{"formula": "CaMg3Au4", "sg": "P4/mmm", "xc": "r2SCAN", "electrons per atom (filled shells, Au 5d)": 9.8, "band centre from the Fermi level (filled shells, Au 5d) [eV]": -4.89}
{"formula": "tetragonal Mg3Pd4Sn", "sg": "I4/mmm, No. 139", "xc": "r2SCAN", "colour CIELAB (L*)": 79, "colour CIELAB (a*)": 8, "colour CIELAB (b*)": 24, "colour CIELAB (C*)": 26}
{"formula": "Cu2ZnSn0.125Ge0.875S4", "sg": "Pmn21", "case": "random alloy", "xc": "r2SCAN", "volume [Å³/atom]": 18.7}
{"formula": "orthorhombic CaZrO3 (calcium zirconium trioxide)", "sg": "Cmcm, No. 63", "experiment": "CaZrO3 (Pnma): formation enthalpy -1776 kJ/mol, or -3.682 eV/atom (powder, 298.15 K, hydrofluoric acid solution calorimetry)", "xc": "r2SCAN", "formation energy [eV/atom]": -3.56}
{"formula": "trigonal Nb3Fe8Sn", "sg": "P3m1, No. 156", "xc": "r2SCAN", "sizes of spin moments (with spin-orbit coupling, Fe) [μB]": 2.54, "net spin moment (with spin-orbit coupling) [μB per formula unit]": 17.13}
{"formula": "monoclinic Co2NiCu3Sn2", "sg": "Pm, No. 6", "xc": "PBEsol", "lattice constant a [Å]": 4.634, "lattice constant b [Å]": 4.223, "lattice constant c [Å]": 5.315, "density [g/cm³]": 9.651, "mean distance to the nearest neighbour [Å]": 2.548, "β of the conventional cell [°]": 90.44}
{"formula": "spinel cadmium selenochromite", "experiment": "Debye temperature 237 K (polycrystal, calorimetric, low-temperature heat capacity)", "xc": "vdW-DF2", "longitudinal speed of sound [km/s]": 4.14, "transverse speed of sound [km/s]": 2.14, "Debye temperature [K]": 242}
{"formula": "ilmenite-type zinc metasilicate", "sg": "R-3, No. 148", "experiment": "density 5.253 g/cm³ (ilmenite, X-ray density, powder X-ray diffraction)", "xc": "r2SCAN", "energy above hull [meV/atom]": 115, "cohesive energy [eV/atom]": 5.31, "density [g/cm³]": 5.24}
{"formula": "KBa4Cl10", "sg": "C2/m", "xc": "r²SCAN+rVV10 shifted to the HSE06 gap", "onset of direct absorption at 10 per μm [eV]": 2.11, "efficiency of an ideal solar cell 0.5 μm thick by direct absorption [%]": 17.1}
{"formula": "YRhSi", "sg": "P4/nmm", "xc": "SevenNet-0 (machine-learned potential)", "volume [Å³/atom]": 19.3}
{"formula": "Ta14NbV", "sg": "Cmmm", "xc": "r2SCAN", "states at the Fermi level [per eV per atom]": 1.16}
{"formula": "Sr2Cu2FeAlO7", "sg": "Ima2", "xc": "r²SCAN+U", "elastic constant (C44) [GPa]": 53.2, "elastic constant (C55) [GPa]": 45.5, "elastic constant (C66) [GPa]": 45.0}
{"formula": "orthorhombic La4Ir3Ge", "sg": "Pmm2, No. 25", "case": "at p = 6 GPa", "xc": "r2SCAN", "volume [Å³/atom]": 23.3}
{"formula": "(001)-oriented tetragonal Ag2PdF6 surface", "sg": "P4_2/mnm, No. 136", "case": "Ag-terminated, with 2 F beneath, from the bulk band edges", "xc": "HSE06", "surface ionization energy [eV]": 6.98}
{"formula": "monoclinic MgPtGa6", "sg": "C2/m, No. 12", "xc": "r2SCAN", "mean Bader basin volume (Mg) [Å³]": 6.8, "mean Bader basin volume (Pt) [Å³]": 26.6, "mean Bader basin volume (Ga) [Å³]": 19.0}
{"formula": "trigonal YAl3C3", "sg": "P-31m, No. 162", "xc": "r2SCAN", "density [g/cm³]": 3.67, "energy above competing phases [meV/atom]": 153, "cohesive energy [eV/atom]": 5.67}